DFT results

Formula  Space group  System  Functional  Remark  Result  experiment
L10 NiPt  #123  -  r2SCAN  -  net magnetic moment 0.65 μB per atom  Ni0.5Pt0.5 (alloy, Fm-3m): saturation moment per atom 0.22 μB (average moment per atom)
Ca3GeN  Pm-3m  (100) surface, ending in CaGe over Ca2N and, on the other side, ending in Ca2N over CaGe  r2SCAN  -  mean surface energy 0.77 J/m²; mean tensile surface stress averaged over directions 0.6 N/m  -
FeGeTe3  #148  -  r²SCAN+rVV10  the magnetic order is undecided  largest atomic moment 3.08 μB; magnetisation 0.00 T; size of the spin polarisation at Fermi level 0.00 %  -
calcium zirconium oxide (CaZrO3)  #63  -  r²SCAN shifted to the HSE06 gap  -  refractive index at 589 nm (along a) 2.02; refractive index at 589 nm (along b) 2.03; refractive index at 589 nm (along c) 2.01  CaZrO3 (orthorhombic perovskite, Pnma): refractive index 2.06 (at 589 nm, greatest principal value), refractive index 2.05 (at 589 nm, least principal value)
indium tin telluride (In5SnTe6)  #164  -  vdW-DF-cx  -  density 6.75 g/cm³; energy above competing phases 5 meV/atom; states at Fermi level 0.48 per eV per atom  -
barium cadmium titanium selenide (BaCdTiSe4)  #11  +2% (100) biaxial strain  r2SCAN  doubtful  mean electron effective mass 1.60 electron masses  -
Sn2O(CN2)  Pccn  electrons  HSE06+SOC  -  highest power factor over relaxation time (300 K) 5.9 ×10¹⁰ W/(m K² s); highest power factor over relaxation time (600 K) 21 ×10¹⁰ W/(m K² s); highest power factor over relaxation time (900 K) 38 ×10¹⁰ W/(m K² s)  -
amorphous 76.5TiO2–14.8Nb2O5–8.6La2O3 (mol%)  -  -  r²SCAN+rVV10  a learned potential made the glass  harmonic heat capacity (100 K) 0.209 J/(g K); harmonic heat capacity (150 K) 0.327 J/(g K); harmonic heat capacity (200 K) 0.419 J/(g K); harmonic heat capacity (250 K) 0.489 J/(g K); harmonic heat capacity (300 K) 0.540 J/(g K); harmonic heat capacity (400 K) 0.607 J/(g K)  -